compound & space group & experiment & theory & result \\
\hline
Ni3B & Pnma & standard entropy = 87.9 J/(mol K) (orthorhombic, 298 K) & r2SCAN, harmonic & ratio of upper to lower edge energy of the lowest-energy phonon gap with the r2SCAN meta-GGA (taken as 1 if gapless) 1.38; r2SCAN-calculated energy of zero-point motion 53.6 meV per atom; r2SCAN phonon entropy S$_{ph}$(298 K) 90.4 J/(mol K) \\
zincblende GaN & F$\bar{4}$3m & GaN (P63mc): standard entropy = 36.4 J/(mol K) (at 298 K, by low-temperature heat-capacity calorimetry); GaN (hexagonal, P63mc): linear thermal expansion coefficient = 5.59 10⁻⁶/K (used for in-plane mismatch); GaN (wurtzite, P63mc): heat capacity = 35.3 J/(mol K) (300 K) & PET-OMAD-S (machine-learned potential) & directionally averaged linear coefficient of thermal expansion (CTE) at room temperature 4.116 ×10⁻⁶ K⁻¹; Grüneisen parameter at room temperature 0.850; C$_{P}$(T = 300 K) 35.92 J/(mol K); standard entropy at 298.15 K 33.52 J/(mol K) \\
L12 ScAl$_{3}$ & - & linear thermal expansion coefficient = 16 10⁻⁶/K (polycrystal, 298 to 1173 K, push-rod dilatometry) & PBE & directionally averaged linear coefficient of thermal expansion (CTE) at room temperature 13.37 ×10⁻⁶ K⁻¹; Grüneisen parameter at room temperature 1.610; C$_{P}$(T = 300 K) 92.00 J/(mol K); standard entropy at 298.15 K 96.44 J/(mol K) \\
MgPd$_{6}$SnB & F$\bar{4}$3m & - & PBEsol, quasi-harmonic to first order, at constant pressure, with the electrons' part, if any & heat capacity at constant pressure at 300 K by PBEsol 212.4 J/(mol K) \\
RbAl3P6O20 & C2221 & - & r2SCAN, quasi-harmonic to first order, at constant pressure, with the electrons' part, if any & constant-pressure heat capacity C$_{p}$ at room temperature computed with the r2SCAN functional 462 J/(mol K) \\
A15 Mo$_{3}$Si & Pm$\bar{3}$n & linear thermal expansion coefficient = 7.11 10⁻⁶/K (cubic), heat capacity = 93.1 J/(mol K) (single crystal, 298 K), standard entropy = 106.3 J/(mol K) (single crystal, 298 K) & PBEsol & lowest zone-center optical phonon frequency (negative if imaginary) 145.5 cm-1; directionally averaged linear coefficient of thermal expansion (CTE) at room temperature 5.712 ×10⁻⁶ K⁻¹; Grüneisen parameter at room temperature 1.769; C$_{P}$(T = 300 K) 91.44 J/(mol K); standard entropy at 298.15 K 100.60 J/(mol K) \\
face-centered cubic Ir & - & linear thermal expansion coefficient = 6.84 10⁻⁶/K (293 K), Grüneisen parameter = 1.97, heat capacity = 25.8 J/(mol K) (293 K, listed as c_v), standard entropy = 8.48 cal/(mol K) (fcc, 298 K) & PBEsol & directionally averaged linear coefficient of thermal expansion (CTE) at room temperature 6.086 ×10⁻⁶ K⁻¹; Grüneisen parameter at room temperature 2.469; C$_{P}$(T = 300 K) 24.86 J/(mol K); standard entropy at 298.15 K 35.01 J/(mol K) \\
Zn$_{3}$HgTe$_{4}$ & P$\bar{4}$3m & - & PBEsol & directionally averaged linear coefficient of thermal expansion (CTE) at room temperature 7.543 ×10⁻⁶ K⁻¹; Grüneisen parameter at room temperature 0.820; C$_{P}$(T = 300 K) 194.32 J/(mol K); standard entropy at 298.15 K 350.40 J/(mol K) \\
Bi$_{4}$Ni$_{5}$S$_{4}$ & Fmm2 & - & PET-OMat, harmonic (on a structure that the potential relaxed and DFT didn't) & edge ratio ν$_{high}$/ν$_{low}$ of the lowest-lying vibrational band gap predicted by an ML potential (1 for a gapless spectrum) 1.38; zero-point energy from a machine-learned potential 28.6 meV per atom; MLIP vibrational entropy S$_{vib}$ at 298 K 520 J/(mol K); lattice specific heat C$_{v}$ at 298 K (harmonic phonons, ML potential) 304 J/(mol K) \\
Ruddlesden-Popper Ba$_{2}$SnO$_{4}$ & I4/mmm & - & PBEsol & lowest zone-center optical phonon frequency (negative if imaginary) 86.70 cm-1; directionally averaged linear coefficient of thermal expansion (CTE) at room temperature 11.01 ×10⁻⁶ K⁻¹; Grüneisen parameter at room temperature 1.655; C$_{P}$(T = 300 K) 152.25 J/(mol K); standard entropy at 298.15 K 195.16 J/(mol K) \\
Mg2NiAgSb2 & P-4m2 & - & PBEsol & directionally averaged linear coefficient of thermal expansion (CTE) at room temperature 14.41 ×10⁻⁶ K⁻¹; Grüneisen parameter at room temperature 1.716; C$_{P}$(T = 300 K) 146.22 J/(mol K); standard entropy at 298.15 K 207.60 J/(mol K) \\
monoclinic CuF2 & P21/c & standard entropy = 77 J/(mol K), heat capacity = 65.49 J/(mol K) (298.15 K, low-temperature calorimetry) & harmonic phonons (r2SCAN, with PBEsol's Born charges) & ratio of upper to lower edge energy of the lowest-energy phonon gap with the r2SCAN meta-GGA (taken as 1 if gapless) 1; r2SCAN-calculated energy of zero-point motion 50.2 meV per atom; r2SCAN phonon entropy S$_{ph}$(298 K) 73.5 J/(mol K); C$_{V}$(298 K) from r2SCAN harmonic phonons 63.6 J/(mol K) \\
HfSiSe & P4/nmm & - & PBEsol & lowest zone-center optical phonon frequency (negative if imaginary) 96.26 cm-1; directionally averaged linear coefficient of thermal expansion (CTE) at room temperature 8.893 ×10⁻⁶ K⁻¹; Grüneisen parameter at room temperature 1.538; C$_{P}$(T = 300 K) 69.00 J/(mol K); standard entropy at 298.15 K 85.62 J/(mol K) \\
BaPb2F6 & P-3m1 & - & PBEsol, harmonic, at constant volume & constant-volume heat capacity at 298 K (PBEsol, harmonic approximation) 211.5 J/(mol K) \\
CaNdAlO$_{4}$ & I4mm & - & PET-OMat, quasi-harmonic to first order, at constant pressure (on a structure that the potential relaxed and DFT didn't) & constant-pressure heat capacity at room temperature from a machine-learning potential 142.1 J/(mol K) \\
NaCl-type BaO & - & heat capacity = 47.8 J/(mol K) (298 K) & r2SCAN, quasi-harmonic to first order, at constant pressure, with the electrons' part, if any & constant-pressure heat capacity C$_{p}$ at room temperature computed with the r2SCAN functional 48.2 J/(mol K) \\